Calculated properties

| compound | space group | case | method | remark | result | measured |
|---|---|---|---|---|---|---|
| Sc3MgO | #221 | +3% [110]/[001] shear strain | GGA-PBEsol | - | lowest q = 0 optical phonon frequency ν_opt (minus sign if imaginary) 196.9 cm⁻¹ | - |
| RuK2OF4 | #55 | - | HSE06 | - | computed band gap 2.68 eV | - |
| CuPtRhS4 | Imma | - | r²SCAN | - | average Bader charge of Cu 0.58 e; average Bader charge of Pt 0.55 e; average Bader charge of Rh 0.64 e; average Bader charge of S -0.44 e | - |
| BiCsN | #12 | - | r2SCAN+rVV10 | - | plasma frequency 1.21 eV; RMS Fermi velocity 2.32 ×10⁵ m/s; product of electrical resistivity ρ and carrier mean free path λ 91.7 ×10⁻¹⁶ Ω m²; minimum plasma frequency 0.97 eV; Drude plasma energy (maximum over directions) 1.34 eV; product of resistivity and electron mean free path along the most favourable axis 67.7 ×10⁻¹⁶ Ω m² | - |
| Zn3Rb4CsF12 | #229 | - | r²SCAN | - | net magnetization 0.034 T; spin polarization at the Fermi level -86 % | - |
| Sn7Ir3 | #229 | T = 300 K | r²SCAN | - | cubic anharmonic force as a percentage of the harmonic force at classical thermal displacements 17; four-phonon percentage of the total scattering rate of heat-carrying phonons 4; coherence contribution to lattice thermal conductivity in percent 8 | - |
| PtY4Se3 | #65 | - | r²SCAN | - | R at λ = 450 nm 26 %; R at λ = 550 nm 28 %; R at λ = 633 nm 23 %; R at λ = 650 nm 24 % | - |
| MoSi2 (001) (I4/mmm)/4H SiC (10-10) interface | - | - | r2SCAN+rVV10 with HSE06 band edges | this method failed a lab check: a barrier's change between two metals on one substrate | n-type SBH 1.44 eV; p-type SBH 1.70 eV | - |
| Au2Li2RbSb2 | #166 | - | r2SCAN+rVV10 | - | CIELAB lightness L* 69; colour parameter a* 3; CIELAB b* 12; chroma (C*_ab) 13 | - |
| SnAg2Se3 | #43 | point defect Mn_Ag (site 1 of 3), substituted fraction x = 1/8 | MS-PBEl | doubtful: it includes the strain energy of another functional's geometry | substitution energy E_sub -0.46 eV | - |
| CdMg3Te4 | Pmm2 | - | GW (G0W0 from HSE06) | - | computed lowest direct band-gap energy E_dir 3.313 eV | CdMg3Te4 (alloy, F-43m): band gap 2.8 eV (film) |
| SnInAg10 | #12 | +3% isotropic strain within the (001) plane | GGA-PBEsol | - | lowest q = 0 optical phonon frequency ν_opt (minus sign if imaginary) 32.42 cm⁻¹ | - |